rocksalt TlBr (Fm$\bar{3}$m) | GGA-PBEsol | VRH shear modulus G: 7.42 GPa | Young's modulus (Voigt–Reuss–Hill average): 19.95 GPa | elastic constant C$_{11}$: 49.98 GPa | elastic constant C$_{12}$: 7.12 GPa | elastic constant C$_{44}$: 2.95 GPa [measured: TlBr (CsCl type, Pm-3m): shear modulus 8.96 GPa (single crystal, 298 K, Hill average of single-crystal constants, ultrasonic pulse); TlBr (Pm-3m): Young's modulus 24 GPa]
Zn$_{2}$SeS (P$\bar{4}$m2) | GGA-PBEsol | VRH shear modulus G: 31.46 GPa | Young's modulus (Voigt–Reuss–Hill average): 82.40 GPa | highest Γ-point phonon frequency of the simulation cell: 301.4 cm⁻¹ | mixing enthalpy with respect to F$\bar{4}$3m ZnSe and F$\bar{4}$3m ZnS: 9.879 meV per atom | Hill-averaged Poisson ratio: 0.309 | polycrystalline longitudinal elastic wave velocity v$_{l}$: 4.858 km s⁻¹
Sc3In2N5 (C2/m) | GGA-PBEsol | VRH shear modulus G: 125.4 GPa | Young's modulus (Voigt–Reuss–Hill average): 311.8 GPa
AuAlGa (F-43m), 1 + 1 superlattice | PET-OMAD-S (machine-learned potential) | VRH shear modulus G: 19.63 GPa | Young's modulus (Voigt–Reuss–Hill average): 55.07 GPa | highest Γ-point phonon frequency of the simulation cell: 226.3 cm⁻¹ | Hill-averaged Poisson ratio: 0.403 | polycrystalline longitudinal elastic wave velocity v$_{l}$: 3.684 km s⁻¹ | speed of sound (shear waves, polycrystal): 1.484 km s⁻¹
CsNa$_{3}$I$_{4}$ (cesium sodium iodide) (Pm$\bar{3}$m) | PET-OMAD-S (machine-learned potential) | VRH shear modulus G: 6.34 GPa | Young's modulus (Voigt–Reuss–Hill average): 16.30 GPa | highest Γ-point phonon frequency of the simulation cell: 127.7 cm⁻¹ | Hill-averaged Poisson ratio: 0.285 | polycrystalline longitudinal elastic wave velocity v$_{l}$: 2.430 km s⁻¹ | speed of sound (shear waves, polycrystal): 1.333 km s⁻¹
AlBN2 (P3m1), +2.4% biaxial strain in the (10-10) plane | GGA-PBEsol | VRH shear modulus G: 128.5 GPa | Young's modulus (Voigt–Reuss–Hill average): 321.9 GPa | energy difference ΔE with respect to the unstrained lattice: 15.72 meV per atom | average in-plane stress (σ$_{xx}$ + σ$_{yy}$)/2 (tensile > 0): 12.50 GPa | Hill-averaged Poisson ratio: 0.253
collapsed tetragonal CaFe2As2 (I4/mmm) | PET-OMAD-S (machine-learned potential) | VRH shear modulus G: 62.09 GPa | Young's modulus (Voigt–Reuss–Hill average): 153.1 GPa | elastic constant C$_{11}$: 205.2 GPa | elastic constant C$_{12}$: 57.58 GPa | elastic constant C$_{13}$: 59.00 GPa | elastic constant C$_{33}$: 123.1 GPa
SrHBr (P4/nmm) | PET-OMAD-S (machine-learned potential) | VRH shear modulus G: 22.21 GPa | Young's modulus (Voigt–Reuss–Hill average): 55.22 GPa | elastic constant C$_{11}$: 69.98 GPa | elastic constant C$_{12}$: 20.63 GPa | elastic constant C$_{13}$: 25.97 GPa | elastic constant C$_{33}$: 43.41 GPa
TiRuGe (titanium ruthenium germanide) (P4/nmm) | PET-MAD-S 1.6 (machine-learned potential) | VRH shear modulus G: 75.55 GPa | Young's modulus (Voigt–Reuss–Hill average): 194.2 GPa | elastic constant C$_{11}$: 229.8 GPa | elastic constant C$_{12}$: 98.49 GPa | elastic constant C$_{13}$: 103.8 GPa | elastic constant C$_{33}$: 292.9 GPa
intermetallic CoCuAl$_{3}$ (P3m1) | EAM (force field) | VRH shear modulus G: 15.72 GPa | Young's modulus (Voigt–Reuss–Hill average): 44.56 GPa | elastic constant C$_{11}$: 113.2 GPa | elastic constant C$_{12}$: 97.31 GPa | elastic constant C$_{13}$: 64.93 GPa | elastic constant C$_{33}$: 128.4 GPa
Ag2AlGaTe4 (I-4) | PET-OMAD-S (machine-learned potential) | VRH shear modulus G: 16.69 GPa | Young's modulus (Voigt–Reuss–Hill average): 44.72 GPa | highest Γ-point phonon frequency of the simulation cell: 296.3 cm⁻¹ | mixing enthalpy with respect to I$\bar{4}$2d AgGaTe$_{2}$ and I$\bar{4}$2d AgAlTe$_{2}$: 0.721 meV per atom | Hill-averaged Poisson ratio: 0.340 | polycrystalline longitudinal elastic wave velocity v$_{l}$: 3.479 km s⁻¹
intermetallic MoW$_{2}$ (I4/mmm), on the lattice of NbW2 | PET-OMAD-S (machine-learned potential) | VRH shear modulus G: 98.09 GPa | Young's modulus (Voigt–Reuss–Hill average): 259.2 GPa | elastic constant C$_{11}$: 384.7 GPa | elastic constant C$_{12}$: 172.2 GPa | elastic constant C$_{13}$: 170.2 GPa | elastic constant C$_{33}$: 379.2 GPa
half-Heusler HfNiSn (F-43m) | GGA-PBEsol | VRH shear modulus G: 84.35 GPa | Young's modulus (Voigt–Reuss–Hill average): 210.6 GPa | elastic constant C$_{11}$: 263.9 GPa | elastic constant C$_{12}$: 77.27 GPa | elastic constant C$_{44}$: 78.84 GPa [measured: shear modulus 65.9 GPa (half-Heusler, isotropic polycrystal, printed as c44, RUS), Young's modulus 161.1 GPa (half-Heusler, polycrystal, RUS)]
MnFePtNi (Cmmm) | MACE-MPA-0 (machine-learned potential) | VRH shear modulus G: 71.92 GPa | Young's modulus (Voigt–Reuss–Hill average): 187.0 GPa | Hill-averaged Poisson ratio: 0.300 | polycrystalline longitudinal elastic wave velocity v$_{l}$: 4.666 km s⁻¹ | speed of sound (shear waves, polycrystal): 2.495 km s⁻¹ | Debye temperature (elastic): 352.0 K
TaVC$_{2}$ (tantalum vanadium carbide) (P$\bar{6}$m2) | PET-MAD-S 1.6 (machine-learned potential) | VRH shear modulus G: 105.0 GPa | Young's modulus (Voigt–Reuss–Hill average): 273.6 GPa | Hill-averaged Poisson ratio: 0.303
L10 PdPt | GGA-PBEsol | VRH shear modulus G: 71.53 GPa | Young's modulus (Voigt–Reuss–Hill average): 196.0 GPa | highest Γ-point phonon frequency of the simulation cell: 226.5 cm⁻¹ | mixing energy relative to Pd and Pt in the Fm$\bar{3}$m structure: -30.02 meV per atom | Hill-averaged Poisson ratio: 0.370 | polycrystalline longitudinal elastic wave velocity v$_{l}$: 4.519 km s⁻¹
CaPb$_{2}$P$_{2}$ (calcium lead phosphide) (P$\bar{3}$m1) | GGA-PBEsol | VRH shear modulus G: 19.46 GPa | Young's modulus (Voigt–Reuss–Hill average): 49.10 GPa | elastic constant C$_{11}$: 82.62 GPa | elastic constant C$_{12}$: 27.26 GPa | elastic constant C$_{13}$: 16.82 GPa | elastic constant C$_{33}$: 42.45 GPa
HfPtSi (F-43m) | PET-OMat-S (machine-learned potential) | VRH shear modulus G: 74.35 GPa | Young's modulus (Voigt–Reuss–Hill average): 195.8 GPa | elastic constant C$_{11}$: 261.2 GPa | elastic constant C$_{12}$: 136.4 GPa | elastic constant C$_{44}$: 83.59 GPa | Hill-averaged Poisson ratio: 0.317
intermetallic RhCuAg$_{2}$ (P4/mmm) | PET-OMat-S (machine-learned potential) | VRH shear modulus G: 40.70 GPa | Young's modulus (Voigt–Reuss–Hill average): 110.5 GPa | elastic constant C$_{11}$: 193.5 GPa | elastic constant C$_{12}$: 93.46 GPa | elastic constant C$_{13}$: 113.9 GPa | elastic constant C$_{33}$: 143.2 GPa
Li2AuSn (F-43m), at 8 GPa | PET-OMAD-S (machine-learned potential) | VRH shear modulus G: 28.81 GPa | Young's modulus (Voigt–Reuss–Hill average): 78.90 GPa | elastic constant C$_{11}$: 111.7 GPa | elastic constant C$_{12}$: 95.07 GPa | elastic constant C$_{44}$: 61.61 GPa | Hill-averaged Poisson ratio: 0.369
rock-salt PbTe (Fm-3m) | GGA-PBEsol | VRH shear modulus G: 27.29 GPa | Young's modulus (Voigt–Reuss–Hill average): 68.08 GPa | elastic constant C$_{11}$: 126.2 GPa | elastic constant C$_{12}$: 4.31 GPa | elastic constant C$_{44}$: 14.86 GPa [measured: shear modulus 22 GPa (cubic, 293 K, polycrystal average from single-crystal data), Young's modulus 58 GPa, C11 107.95 GPa (single crystal, 303.2 K), C12 7.7 GPa (altaite, 298 K), C44 13.43 GPa (rock salt, 300 K)]
intermetallic TiNbMoRh (F$\bar{4}$3m) | SevenNet-0 (machine-learned potential) | VRH shear modulus G: 28.07 GPa | Young's modulus (Voigt–Reuss–Hill average): 80.59 GPa | elastic constant C$_{11}$: 235.4 GPa | elastic constant C$_{12}$: 194.1 GPa | elastic constant C$_{44}$: 34.48 GPa | Hill-averaged Poisson ratio: 0.435
Mg6SbAs3 (Cm) | PET-OMAD-S (machine-learned potential) | VRH shear modulus G: 18.47 GPa | Young's modulus (Voigt–Reuss–Hill average): 49.27 GPa | highest Γ-point phonon frequency of the simulation cell: 328.6 cm⁻¹ | mixing enthalpy with respect to P$\bar{3}$m1 Mg$_{3}$Sb$_{2}$ and P$\bar{3}$m1 Mg$_{3}$As$_{2}$: 13.95 meV per atom | Hill-averaged Poisson ratio: 0.334 | polycrystalline longitudinal elastic wave velocity v$_{l}$: 4.480 km s⁻¹
cubic diamond (C) | PET-OMAD-S (machine-learned potential) | VRH shear modulus G: 471.1 GPa | Young's modulus (Voigt–Reuss–Hill average): 1031 GPa | elastic constant C$_{11}$: 960.4 GPa | elastic constant C$_{12}$: 155.8 GPa | elastic constant C$_{44}$: 523.4 GPa | highest Γ-point phonon frequency of the simulation cell: 1273 cm⁻¹ [measured: shear modulus 534.3 GPa (diamond, Brillouin scattering), Young's modulus 1000 GPa (diamond), C11 1076 GPa (diamond, single crystal, 293 K, ultrasonic), C12 125 GPa (diamond, 300 K), C44 576 GPa (diamond, single crystal, 298 K, adiabatic)]
antifluorite Mg2Ge (Fm-3m) | PET-OMAD-S (machine-learned potential) | VRH shear modulus G: 35.30 GPa | Young's modulus (Voigt–Reuss–Hill average): 85.23 GPa | elastic constant C$_{11}$: 95.54 GPa | elastic constant C$_{12}$: 25.04 GPa | elastic constant C$_{44}$: 35.33 GPa | Hill-averaged Poisson ratio: 0.207 [measured: shear modulus 46.9 GPa (single crystal, isotropic average of measured single-crystal elastic constants), C11 118 GPa (single crystal, 298 K, adiabatic), C12 23 GPa (sound velocities), C44 46.5 GPa]
LiH (Fm-3m) | GGA-PBE | VRH shear modulus G: 42.67 GPa | Young's modulus (Voigt–Reuss–Hill average): 91.93 GPa | elastic constant C$_{11}$: 83.04 GPa | elastic constant C$_{12}$: 12.83 GPa | elastic constant C$_{44}$: 48.62 GPa [measured: shear modulus 35.6 GPa (polycrystal, 298 K, 7Li isotope, ultrasound), Young's modulus 76 GPa (polycrystal, 298 K, 7Li isotope, ultrasound), C11 65.31 GPa (single crystal, 298 K, natural Li isotopes, adiabatic), C12 15.4 GPa (single crystal, 298 K, 7Li isotope, adiabatic), C44 45.01 GPa (single crystal, 298 K, natural Li isotopes, adiabatic)]
L12 LaTl3 (Pm-3m) | PET-OMAD-S (machine-learned potential) | VRH shear modulus G: 18.95 GPa | Young's modulus (Voigt–Reuss–Hill average): 50.19 GPa | elastic constant C$_{11}$: 66.74 GPa | elastic constant C$_{12}$: 37.98 GPa | elastic constant C$_{44}$: 22.80 GPa | Hill-averaged Poisson ratio: 0.324
chalcopyrite AgAlTe$_{2}$ | PET-OMAD-S (machine-learned potential) | VRH shear modulus G: 16.30 GPa | Young's modulus (Voigt–Reuss–Hill average): 43.89 GPa | elastic constant C$_{11}$: 62.76 GPa | elastic constant C$_{12}$: 40.91 GPa | elastic constant C$_{13}$: 40.56 GPa | elastic constant C$_{33}$: 58.17 GPa
half-Heusler YNiBi (F-43m) | GGA-PBEsol | VRH shear modulus G: 55.26 GPa | Young's modulus (Voigt–Reuss–Hill average): 137.8 GPa | elastic constant C$_{11}$: 185.2 GPa | elastic constant C$_{12}$: 43.23 GPa | elastic constant C$_{44}$: 46.72 GPa | Hill-averaged Poisson ratio: 0.246
wurtzite ZnO, at 8 GPa | GGA-PBEsol | VRH shear modulus G: 32.29 GPa | Young's modulus (Voigt–Reuss–Hill average): 91.46 GPa | elastic constant C$_{11}$: 227.0 GPa | elastic constant C$_{12}$: 166.1 GPa | elastic constant C$_{13}$: 152.4 GPa [measured: ZnO (P63mc) at ambient pressure: shear modulus 44.2 GPa, C11 209.7 GPa (single crystal, 300 K), C12 121.1 GPa (single crystal, 300 K); ZnO (wurtzite, P63mc) at ambient pressure: Young's modulus 124 GPa (Voigt average from measured single-crystal stiffnesses); ZnO (zincite, P63mc) at ambient pressure: C13 105.1 GPa (single crystal, 298 K)]
HgCdS$_{2}$ (mercury cadmium sulfide) (R3m) | GGA-PBEsol | VRH shear modulus G: 16.65 GPa | Young's modulus (Voigt–Reuss–Hill average): 45.79 GPa | elastic constant C$_{11}$: 89.72 GPa | elastic constant C$_{12}$: 50.15 GPa | elastic constant C$_{13}$: 44.00 GPa | elastic constant C$_{33}$: 93.15 GPa
AlP (aluminum phosphide) (I$\bar{4}$m2) | GGA-PBEsol | VRH shear modulus G: 46.00 GPa | Young's modulus (Voigt–Reuss–Hill average): 117.3 GPa | highest Γ-point phonon frequency of the simulation cell: 435.1 cm⁻¹ | Hill-averaged Poisson ratio: 0.275 | polycrystalline longitudinal elastic wave velocity v$_{l}$: 7.934 km s⁻¹ | speed of sound (shear waves, polycrystal): 4.420 km s⁻¹